DFT results

* Mg2Rh3Te(10-10) slab (space group #164), MgRh termination above RhTe: DFT-r2SCAN tensile surface stress τ averaged over in-plane directions 1.5 N/m
* Ag7Sn (space group #225), germanium at the tin position (GeSn), 1 out of 4: DFT-HSE06 (remark: doubtful) electronic DOS in a window of about ±0.4 eV centered on the Fermi energy 0.256 states/eV per atom
* CaAgVO4 (space group #11): DFT-r2SCAN (remark: elastically unstable) calculated density 3.59 g cm⁻³
* PdS (space group #194), biaxial ε_∥ = -2%, (0001) plane: DFT-PBEsol lattice parameter a 3.515 angstrom, unit cell dimension c 5.785 angstrom, calculated density 7.431 g cm⁻³, ⟨d_NN⟩ 2.492 angstrom, minimum first-shell distance around Pd 2.492 angstrom, distance from palladium to the furthest atom in its first coordination sphere 2.892 angstrom; vs experiment: unstrained PdS (P42/m): density = 6.6 g/cm³ (298 K)
* LaCoAs2 (space group #129), neutral cobalt monovacancy (VCo), 32-atom supercell: DFT-r2SCAN (remark: doubtful) average outward breathing displacement of the defect's nearest neighbours -0.074 angstrom, maximum host-atom displacement Δr_max 0.093 angstrom
* Mg7Ag2 (space group P-3m1): DFT-r2SCAN Im ε_inter at ħω = 0.5 eV 65, Im ε_inter at ħω = 0.75 eV 41, Im ε_inter at ħω = 1 eV 64, Im ε_inter at ħω = 1.25 eV 69, Im ε_inter at ħω = 1.5 eV 43, Im ε_inter at ħω = 2 eV 16
* LiMn2O4 (space group Imma): a Pourbaix diagram (r2SCAN+U, with tabulated energies of ions and oxides) peak proportion of atoms other than oxygen and hydrogen passing into solution or the gas phase in the 0.6 to 1.5 V window at pH 14 100 %, volume of O-bearing solid corrosion products normalised to the parent volume where the parent is least stable in the 0.6 to 1.5 V window at pH 14 0.00, maximum aqueous decomposition free energy ΔG_pbx between 0.6 and 1.5 V at pH 14 0.25 eV per atom
* WMoO6 (space group R3m), -1% uniaxial strain along [0001]: ωB97X computed band gap 8.74 eV
* CsAgH2Cl4 (space group #23): r2SCAN+rVV10 shifted to the HSE06 gap energy at which direct absorption first reaches 1 per micrometre 5.48 eV, computed absorption edge offset above E_g 0.60 eV, energy at which direct absorption first reaches 10 per micrometre 6.23 eV, α_direct at λ = 589 nm 0.00 per μm, η_max of an ideal 0.5 μm thick solar cell (direct transitions only) 0.0 %
* AgRhS2 (space group #194): DFT-r2SCAN volume per atom 19.3 Å3/atom
* CsGaS3 (space group P21/c): r2SCAN+rVV10 one-dimensional rms displacement of Cs atoms at 0 K 0.054 angstrom, one-dimensional rms displacement of Ga atoms at 0 K 0.048 angstrom, one-dimensional rms displacement of S atoms at 0 K 0.061 angstrom
* Ca14Ac7P6NI28 (space group #143), site: Ac1: PBEsol, at the ground state's structure estimated depth of the Ce³⁺ 5d level below the conduction band edge 0.27 eV
* CuTiTeO6 (space group #15): DFT-HSE06 max abs(m) in Cu atomic spheres 0.79 Bohr magnetons
* NaTl2InF6 (space group #225): DFT-r2SCAN E_above_hull 0.0 meV per atom, atomisation energy per atom 3.84 eV per atom, calculated density 6.78 g cm⁻³, SOC-corrected formation energy -2.508 eV per atom
* chalcopyrite In0.5Al0.5As: r2SCAN+rVV10 in-plane (ab) electron effective mass 0.092 m0, m_e* along c 0.094 m0
* PNO (space group #145): DFT-r2SCAN energy relative to the I212121 phase 25.45 meV per atom